Computed values

compound & symmetry & system & functional & remark & result & lab value \\
\hline
CuGeSbO$_5$ & C2/c & - & r2SCAN shifted to the HSE06 gap & - & calculated onset above band gap 0.15 eV; direct absorption at 589 nm 14 per μm; efficiency of an ideal solar cell 0.5 μm thick by direct absorption 20.9 % & - \\
La2Fe2Al2C & C2/m & +1.6% biaxial strain in the (001) plane & SevenNet-l3i5 (machine-learned potential) & - & lowest optical phonon at the zone centre (negative if imaginary) 87.77 cm⁻¹ & - \\
CsKTlBi & F$\bar{4}$3m & - & r2SCAN+rVV10 & - & formation energy -0.4 eV/atom & - \\
La2Zr2O7 & C2/m & Zr on La's site & r2SCAN with HSE06 band edges & further charges may be stable & unpaired electrons (charge +1) 0.00; unpaired electrons (charge 0) 1 & - \\
NiWAs$_2$ & P6$_3$/mmc & - & r2SCAN & - & volume 15 Å³/atom & - \\
Li$_4$PtGeO$_6$ & C2 & - & r2SCAN & - & r2SCAN gap without the coupling 2.97 eV & - \\
Ca$_2$Ni$_2$O$_5$ & Pbam & - & r2SCAN+U & - & magnetic moment 0.2 μB/atom & - \\
CsPu(SO4)2 & P-1 & - & r2SCAN & - & electron mass (at 10° from the normal to the bc plane) 16 m_e; electron mass (at 3° from b) 28 m_e & - \\
Mg2ZnMnO4 & I-42m & - & r2SCAN+U & - & highest phonon frequency 644 cm-1; highest longitudinal phonon frequency at gamma 635 cm-1; mean phonon frequency 357 cm-1; Debye temperature of the mean phonon frequency 685 K; widest phonon gap 25 cm-1; zero point energy 66.4 meV/atom & - \\
RuNb3(PO4)6 & R3 & - & r2SCAN shifted to the HSE06 gap & - & refractive index at long wavelengths 1.86; electronic permittivity 3.45; refractive index at 589 nm 2.01; birefringence at long wavelengths 0.026; birefringence at 589 nm 0.065; onset of direct absorption at 1 per μm 2.19 eV & - \\
platinum diselenide (0001)/MnPd (110) & - & - & r2SCAN+rVV10 & - & work of separation 1.39 J/m²; shortest distance across 2.47 Å; contact potential 0.74 eV & - \\
Li$_6$NBr$_3$ & Ibca & Br-site vacancy (VBr), site 8d at 0.25 0.23 0, in the growth that favours it most & r2SCAN with HSE06 band edges & - & formation energy with Fermi level at valence band top (charge +1) -1.63 eV; formation energy with Fermi level at valence band top (charge 0) 0.74 eV; formation energy with Fermi level at valence band top (charge -1) 3.85 eV & - \\
Ba$_2$V$_2$O$_7$ & C2/m & - & HSE12s & - & electron effective mass 2.03 m_e & - \\
Sc$_6$AlB$_{10}$S$_2$ & P$\bar{6}$m2 & - & r2SCAN & - & density 3.65 g/cm³; energy above competing phases 124 meV/atom; cohesive energy 5.98 eV/atom; states at Fermi level 0.28 per eV per atom & - \\
wurtzite ZnS & P6$_3$mc & +6.75% shear strain between [1-100] and [0001] & HISS & without LO-TO splitting & highest zone-center phonon 347 cm-1 & unstrained ZnS (F-43m): highest zone-centre phonon = 278 cm⁻¹ (at 16 K, by Raman scattering) \\
Ti$_7$TaC$_8$ & Fm$\bar{3}$m & - & r2SCAN & - & shear modulus 208 GPa; Young's modulus 498 GPa & - \\
pilsenite (Bi4Te3) & R-3m & Bi 4f core level, reference: bismuth, in space group 166 & r2SCAN & - & binding energy from the Fermi level 157.53 eV; binding energy shift 0.53 eV; initial state part of the shift 0.50 eV; screening part of the shift 0.03 eV & - \\
Ta4Ir5Sb5 & I-4 & electrons & HSE06+SOC & - & Seebeck coefficient at 300 K (doping 1e+18 per cm³) -509 μV/K; Seebeck coefficient at 300 K (doping 1e+19 per cm³) -313 μV/K; Seebeck coefficient at 300 K (doping 1e+20 per cm³) -140 μV/K; Seebeck coefficient at 300 K (doping 1e+21 per cm³) -30 μV/K & - \\
Fe$_{15}$Ge$_8$O$_{36}$ & P$\bar{1}$ & - & r2SCAN+U & - & magnetic moment 0.0 μB/atom & - \\
Pd5TlSb & P4/mmm & - & r2SCAN & - & absorption of a small sphere in water (400 to 700 nm) 19 μm²/μm³; absorption of a small sphere in water (700 to 1350 nm) 3.1 μm²/μm³ & - \\
Rb$_8$PaO$_6$ & R$\bar{3}$ & - & r2SCAN+rVV10 & - & mean Bader basin volume (Rb) 38.9 Å³; mean Bader basin volume (Pa) 16.4 Å³; mean Bader basin volume (O) 17.6 Å³ & - \\
Mo$_3$VS$_8$ & Cmcm & - & HSE06 & - & density of states within about 0.4 eV of the Fermi level 0.239 states/eV per atom & - \\
Y5Te & P4/mmm & - & PBEsol & - & lowest optical phonon at the zone centre (negative if imaginary) 59.45 cm⁻¹ & - \\
Ca$_2$PdO$_4$ & Pbam & Ca self-interstitial (Ca$_{\mathrm{i}}$) & HSE06 & further charges may be stable & transition level above valence band (+2/0) 0.93 eV; transition level below conduction band (+2/0) 1.51 eV & - \\
CsAgGeF6 & P312 & - & r2SCAN & - & distance to the next valence band 0.00 eV & - \\
lithium bromide (100)/copper vanadium selenide (100) interface & - & - & r2SCAN+rVV10 with HSE06 band edges & - & valence offset (film less substrate) -1.88 eV; conduction offset (film less substrate) 2.56 eV & - \\
LaTaO4 & P2/c & at 300 K & r2SCAN & - & median free path (heat carriers) 31 nm; median speed (heat carriers) 2.7 km/s; median lifetime (heat carriers) 10 ps & - \\
C15 CePt$_2$ & - & - & r2SCAN+D4 & - & magnetic moment 0.3 μB/atom & - \\
AgHgSI & Pmma & +1.6% biaxial strain in the (001) plane & PBEsol & doubtful: it relaxed to a cell whose proportions differ from the given one's by over 8% & electron effective mass 0.28 m_e & - \\
SrBi2TiO6 & R3 & at 12 GPa & HSE06+BSE & - & binding energy of the lowest direct exciton 0.351 eV; energy of the lowest bright exciton 3.604 eV; refractive index at 589 nm with excitons 2.725 & - \\
Tl$_3$GaAlSb$_5$ & Imm2 & +0.8% biaxial strain in the (010) plane & PBEsol & - & density of states within about 0.2 eV of the Fermi level 0.077 states/eV per atom; energy relative to the unstrained cell 0.915 meV/atom; mean in-plane stress, positive in tension 0.570 GPa & - \\
CaCu2 & P6/mmm & - & r2SCAN & - & states at the Fermi level per eV per atom of its element (Ca 3d) 0.33; states at the Fermi level per eV per atom of its element (Cu 3d) 0.065 & - \\